HfTiSi2S8 (No. 119), -0.75% uniaxial strain along [100]; r2SCAN; c-axis length 7.348 Å; density ρ 3.720 g cm⁻³; average nearest-neighbour interatomic distance 2.189 Å; shortest Ti nearest-neighbour distance 2.552 Å; largest Ti–ligand distance in the first coordination shell 2.604 Å; ⟨ε_⊥⟩ 0.138 %
Zn2Hg4Se5Te (P3m1), +2% biaxial strain in the (10-10) plane; r2SCAN; c-axis length 21.78 Å; density ρ 7.027 g cm⁻³; average nearest-neighbour interatomic distance 2.603 Å; shortest Te nearest-neighbour distance 2.685 Å; largest Te–ligand distance in the first coordination shell 2.805 Å; ε_zz (z normal to the (10-10) plane) -2.175 %
O (oxygen) (No. 63); r2SCAN+D3(BJ); c-axis length 3.002 Å; density ρ 2.296 g cm⁻³ [experiment: O2 (solid, Pm-3n): density 1370 kg/m³ (54.36 K, at the triple point)]
KSnAs (No. 186), -2% biaxial strain in the (10-10) plane; r2SCAN; c-axis length 12.55 Å; density ρ 4.186 g cm⁻³; average nearest-neighbour interatomic distance 2.895 Å; shortest Sn nearest-neighbour distance 2.710 Å; largest Sn–ligand distance in the first coordination shell 2.738 Å; ε_zz (z normal to the (10-10) plane) 1.180 % [experiment: unstrained KSnAs (P63mc): a = 4.1, c = 12.824 Å (298 K, powder XRD)]
Ti2Te3 (No. 148), -3% biaxial strain in the (10-10) plane; r2SCAN; c-axis length 18.44 Å; density ρ 6.529 g cm⁻³; average nearest-neighbour interatomic distance 2.744 Å; shortest Ti nearest-neighbour distance 2.730 Å; largest Ti–ligand distance in the first coordination shell 2.953 Å; ε_zz (z normal to the (10-10) plane) 2.062 %
NbZn2Ga (No. 123), -2.25% uniaxial strain along [100]; r2SCAN; c-axis length 4.007 Å; density ρ 8.217 g cm⁻³; average nearest-neighbour interatomic distance 2.721 Å; shortest Ga nearest-neighbour distance 2.721 Å; largest Ga–ligand distance in the first coordination shell 2.797 Å; ⟨ε_⊥⟩ 0.643 %
Mg2CuAlSe4 (No. 121), -3% biaxial strain in the (100) plane; HSE06; c-axis length 11.14 Å; density ρ 4.007 g cm⁻³; average nearest-neighbour interatomic distance 2.439 Å; shortest Se nearest-neighbour distance 2.390 Å; largest Se–ligand distance in the first coordination shell 2.544 Å; ε_zz (z normal to the (100) plane) 3.779 %